Calculated properties

With DFT-PBEsol, we obtain for the (013) surface of NiTaB2 (Pnma, #62) (nonmagnetic calculation) an E_vac − E_F of 4.90 eV.
With r2SCAN+U and HSE06, we obtain for manganosite (MnO) a highest LO frequency of the IR-active modes of 543 cm-1. Experiment gives it a zone-centre LO phonon of 550 cm⁻¹ (rocksalt, 298 K, IR reflectance).
With r2SCAN+rVV10, we obtain for C14H17NO2 (P2_1, #4) a nearest-neighbour bond length d(C–H) of 1.08 Å, a nearest-neighbour bond length d(C–O) of 1.23 Å, a nearest-neighbour bond length d(C–N) of 1.36 Å and a nearest-neighbour spacing d(C–C) of 1.39 Å.
Calculations on pyrite-type GeO2 with rigid-ion Morse (force field) yield a mean atomic volume of 8.9 Å^3/atom. Experiment gives GeO2 (P42/mnm) a volume of 9.21 Å³/atom (diffraction).
Calculations on Mo2LiO4 (C2/c, #15) with r2SCAN+U shifted to the HSE06 gap yield a refractive index along the b axis at 589 nm of 2.02, a principal refractive index at 589 nm (axis nearly normal to the ab plane) of 2.09 and a n(589 nm) at 7° from the a axis of 2.52.
Calculations on a neutral Sb vacancy in Ni2SbTe2 (P6_3/mmc, #194) (antimony-rich environment) with r2SCAN+rVV10 yield an unrelaxed defect formation energy of 2.73 eV and a ΔM_tot of 0.0 μB.
Calculations on karrooite (MgTi2O5) (Cmcm) with DFT-HSE06 yield a theoretical energy gap of 4.54 eV. In experiments on MgTi2O5 (Cmcm), the band gap is 3.6 eV (298 K).
Calculations on SnIn14Mg (Amm2, #38) with DFT-r2SCAN yield a density of states at the Fermi level of 0.41 per eV per atom.
With DFT-PBEsol, we obtain for Al3In4P5As2 (R3m, #160) (+2% [11-20] uniaxial strain) an elastic strain energy of 2.728 meV per atom and an axial stress under uniaxial loading (tensile positive) of 1.826 GPa.
With DFT-r2SCAN, we obtain for GaCo2Ta2Sb (I-42d, #122) (temperature: 600 K) a lattice thermal conductivity of 7.7 W/(m·K), a lattice thermal conductivity without isotope scattering of 7.7 W/(m·K), a lattice thermal conductivity κ_L for 100 nm grains of 5.1 W/(m·K), a thermal diffusivity α (lattice only) of 3.1 mm²/s, an isochoric heat capacity per unit volume of 2.49 MJ/(m³ K) and a specific-heat-weighted anharmonic phonon linewidth in percent of frequency of 1.0.
With DFT-HSE06, we obtain for PbCsAs (R3m, #160) a cell length a of 4.378 Å, a lattice constant c of 20.69 Å, a density of 6.020 g cm⁻³, an average nearest-neighbour interatomic distance of 3.063 Å and an average bond length from As to its 3 closest atoms of 2.847 Å.
Calculations on SnZn3F8 (Cm, #8) with DFT-r2SCAN (remark: elastically unstable) yield an elastic stiffness constant C11 of 66.0 GPa, an elastic stiffness constant C12 of 26.5 GPa, an elastic stiffness constant C13 of 22.9 GPa, an elastic stiffness constant C22 of 78.6 GPa, an elastic stiffness constant C23 of 8.4 GPa and an elastic stiffness constant C33 of 30.5 GPa.
Calculations on InBa2AsO (P2_1/m, #11) with r2SCAN+rVV10 yield a hull distance of 71 meV per atom, an E_coh per atom of 4.27 eV/atom and a density of 5.57 g cm⁻³.
Calculations on amorphous Si0.67Al0.24Ba0.09O0.751N0.693 with DFT-r2SCAN (remark: a learned potential made the glass) yield an ε_s of 8.254.
With DFT-r2SCAN, we obtain for ZnAgF3 (Pm-3m, #221) an Ag 4d orbital occupancy per atom of 10, an occupied Ag 4d band center relative to the valence band maximum of -0.73 eV, a Zn 3d orbital occupancy per atom of 9.9, an occupied Zn 3d band center relative to the valence band maximum of -3.27 eV, a F 2p orbital occupancy per atom of 5.8 and an occupied F 2p band center relative to the valence band maximum of -3.31 eV.
Calculations on IrK4H6 (Im-3m, #229) with DFT-r2SCAN yield a bare conduction-electron plasma energy E_p of 2.07 eV, a ħω of the lowest plasmon of 1.44 eV, a threshold photon energy ħω_ib for interband absorption of 0.31 eV, an above-plasmon transparency window width of 2.56 eV, a solar absorptivity of the opaque material of 79 % and a light transmittance τ_v of a 10 nm layer of 97 %.